Simulation summary

[r²SCAN+D3(BJ)] rock-salt MgO, -1.2% biaxial strain in the (001) plane: volume = 8.9 A^3/atom [experimental value: unstrained MgO (Fm-3m): volume 9.34 Å³/atom (296 K, diffraction)]
[PET-OMAD-S (machine-learned potential)] hexagonal close-packed Zr: volume = 22.5 A^3/atom [experimental value: volume 23.28 Å³/atom (diffraction)]
[GGA-PBE] YPt₂Si (space group No. 62): volume = 17.7 A^3/atom
[r²SCAN+rVV10] Cs₂TiS₃ (space group No. 63): volume = 30.6 A^3/atom
[r2SCAN meta-GGA] K2Sr(O2)2 (space group I-42d): volume = 18.1 A^3/atom
[r2SCAN meta-GGA] CsFeTaTe₄ (space group No. 82): volume = 38.6 A^3/atom
[GGA-PBE] zinc-blende Sn₀.₅Ge₀.₅: volume = 30.0 A^3/atom
[r²SCAN+rVV10] Bi2TeSe2 (space group P3m1): volume = 31.4 A^3/atom [experimental value: Bi2TeSe2 (R-3m): volume 29.43 Å³/atom (diffraction)]
[r2SCAN meta-GGA] PdZr₃S₆ (space group No. 148): volume = 20.9 A^3/atom
[r²SCAN+rVV10] CaIn2Bi (space group P4/mmm): volume = 27.4 A^3/atom
[r2SCAN meta-GGA] DyOsB₂ (space group No. 62): volume = 12.4 A^3/atom
[Stillinger-Weber (force field)] ordered ZnS₀.₅Te₀.₅ (space group No. 160), +0.75% biaxial strain in the (0001) plane: volume = 24.5 A^3/atom
[r²SCAN+rVV10] K2LiDyCl6 (space group R3): volume = 28.1 A^3/atom
[PET-OMat-S+D3(BJ) (machine-learned potential)] α-quartz SiO2 (space group P3121): volume = 12.6 A^3/atom [experimental value: volume 12.56 Å³/atom (diffraction)]
[PBE+D3(BJ)] zinc-blende CdSe (space group No. 216): volume = 28.7 A^3/atom [experimental value: CdSe (P63mc): volume 28.05 Å³/atom (diffraction)]
[r²SCAN+rVV10] SnPSeS2 (space group Pc): volume = 24.3 A^3/atom
[r2SCAN meta-GGA] LaFeAsN (space group No. 129): volume = 19.7 A^3/atom
[GGA-PBEsol] AuAg2In (space group P-3m1): volume = 18.2 A^3/atom
[r2SCAN meta-GGA] VTcO₆ (space group No. 1): volume = 12.4 A^3/atom
[r²SCAN+rVV10] Rb₂TeI₂Br₄ (space group No. 87): volume = 37.0 A^3/atom
[r2SCAN meta-GGA] BaReN₃ (space group No. 160): volume = 14.2 A^3/atom
[GGA-PBE] AcCuTl (space group No. 187): volume = 27.7 A^3/atom
[r2SCAN meta-GGA] ScZrTi₂Ni₂ (space group No. 26): volume = 16.8 A^3/atom
[r2SCAN meta-GGA] L12 LaPb3 (space group Pm-3m): volume = 30.3 A^3/atom [experimental value: volume 30.16 Å³/atom (diffraction)]